DFT results

[r2SCAN meta-GGA] L10 NiFe (space group P4/mmm): mean density of states in a window of roughly ±0.4 eV centred on EF = 0.623 states/eV per atom, degree of spin polarisation around EF = -57.25 %, largest on-site spin moment = 2.958 μ_B [experimental value: NiFe (alloy, Fm-3m): ordered moment = 2.6 μB (for Fe, neutron diffuse scattering)]
[r2SCAN meta-GGA] Mg2CaP2 (space group P-3m1), at T = 300 K: 100 × F_cubic/F_harmonic at classical thermal displacements = 18, percentage contribution of four-phonon processes to the scattering of heat-carrying phonons = 6, off-diagonal contribution to lattice thermal conductivity in percent = 1
[r2SCAN+U shifted to the HSE06 gap] MnSrF5 (space group C2/c): real part of the refractive index for E ∥ c at 589 nm = 1.43, refractive index at 589 nm for light polarized along b = 1.47, refractive index n at 589 nm for polarisation normal to (100) = 1.51
[HSEsol] vacancy-ordered double perovskite Rb2SeBr6: theoretical direct band gap = 2.877 eV
[r2SCAN meta-GGA] HfCaKSbO6 (space group F-43m), 121Sb Mössbauer spectrum: δIS (Sb, rel. to InSb) = 9.20 mm/s, antimony nuclear quadrupole coupling e²Qq = 0.00 mm/s
[r2SCAN with HSE06 band edges] HgCu2GeSe2S2 (space group C2), point defect V_{Se}, Δμ at the growth limit of lowest defect ΔHf: ΔHf (EF = E_VBM + Eg/2) = 1.32 eV
[r2SCAN meta-GGA] crystalline Ir3Hf/a-Al2O3 (remark: a learned potential made the glass): Φm of the separated electrode = 3.940 eV, unrelaxed interfacial separation energy per unit area = 3.277 J m-2
[r2SCAN+rVV10] CrLa6Ge2Se14 (space group P1): mean net atomic charge of La from Bader analysis = 1.86 e, mean net atomic charge of Cr from Bader analysis = 1.09 e, mean net atomic charge of Ge from Bader analysis = 1.04 e, mean net atomic charge of Se from Bader analysis = -1.02 e
[r2SCAN meta-GGA] BaAg2GeS4 (space group I222): density = 4.80 g cm⁻³, E_coh per atom = 3.85 eV/atom [experimental value: BaAg2GeS4 (tetragonal, I-42m): density = 4.93 g/cm³ (calculated from X-ray cell)]
[r2SCAN meta-GGA] (100)-oriented Pd2LaSb2 surface (space group P4/nmm): surface energy per unit area = 0.79 J m-2
[r2SCAN meta-GGA] Ga3ZnPd4Sr2 (space group P-4m2): imaginary dielectric function ε2 (interband only) at 3 eV = 5.8, imaginary dielectric function ε2 (interband only) at 5 eV = 4.0
[r2SCAN meta-GGA] YCoGa2 (space group Pnma): Y 4d orbital occupancy per atom = 2.1, occupied Y 4d band center relative to the Fermi level = -2.52 eV, Co 3d orbital occupancy per atom = 7.9, occupied Co 3d band center relative to the Fermi level = -1.80 eV, Ga 4s orbital occupancy per atom = 1.1, occupied Ga 4s band center relative to the Fermi level = -6.86 eV
[GGA-PBEsol] TiW2SiC4 (space group P3m1), -1% (0001) biaxial strain: mean density of states in a window of roughly ±0.2 eV centred on EF = 0.453 states/eV per atom, total energy per atom referenced to zero strain = 2.355 meV/atom, half-trace of the in-plane stress tensor (compression negative) = -3.197 GPa
[DFT-LDA] AgAl (space group I41/amd), on the lattice of AgIn (remark: doubtful): average electron speed at the Fermi level = 9.885 10⁵ m/s
[r2SCAN meta-GGA] NbGaO3 (space group P2_1/c): theoretical Eg (direct) = 0.88 eV
[r2SCAN meta-GGA] WNbTa2 (space group P4/mmm): density of states at the Fermi level with spin-orbit coupling = 1.08 per eV per atom, cohesive energy including spin-orbit coupling = 7.29 eV/atom
[r2SCAN meta-GGA] TaAlSrBaO6 (space group F-43m): density = 7.156 g cm⁻³, mean NN distance = 2.119 Å, unit-cell parameter a = 7.889 Å, average distance between Sr and its 12 nearest neighbours = 2.789 Å, average distance between Ba and its 12 nearest neighbours = 2.789 Å
[PBEsol+DMFT] AlGaInMn3 (space group Pm): theoretical bandgap energy = 0.00 eV
[r2SCAN meta-GGA] Y3ScAu2 (space group Pmc21): density of states at the Fermi level with spin-orbit coupling = 0.79 per eV per atom
[r2SCAN meta-GGA] In2F3 (space group C2/m): Fröhlich coupling constant α for electrons = 3.32, electron polaron binding energy = 107 meV, effective mass of the electron polaron = 1.3 m₀, Fröhlich polaron coupling constant for holes = 4.29, E_bind of the hole polaron = 140 meV, average longitudinal optical (LO) phonon energy = 31 meV
[r2SCAN+rVV10 shifted to the HSE06 gap] SrBiAlS4 (space group P21/m): theoretical blueshift of the absorption onset from the bandgap = 0.13 eV, photon energy at which the direct absorption coefficient reaches 10 μm⁻¹ = 3.04 eV, direct absorption coefficient at 589 nm = 0.00 per μm, ideal solar conversion efficiency of a 0.5 micron thick PV cell without phonon-assisted absorption = 7.5 %
[r2SCAN+rVV10] Fm-3m Co2FeGa(111) on P-3m1 HfS2(0001): minimum distance across the interface d_min = 2.12 Å, interface dipole Δ = -0.84 eV
[r2SCAN meta-GGA] Sn2AgCuSr (space group I-4m2): density of states at the Fermi level = 0.32 per eV per atom
[r2SCAN meta-GGA] full-Heusler Pd2MgSb: critical temperature Tc (Coulomb pseudopotential μ* = 0.10) = 3.4 K, critical temperature Tc (Coulomb pseudopotential μ* = 0.16) = 2.0 K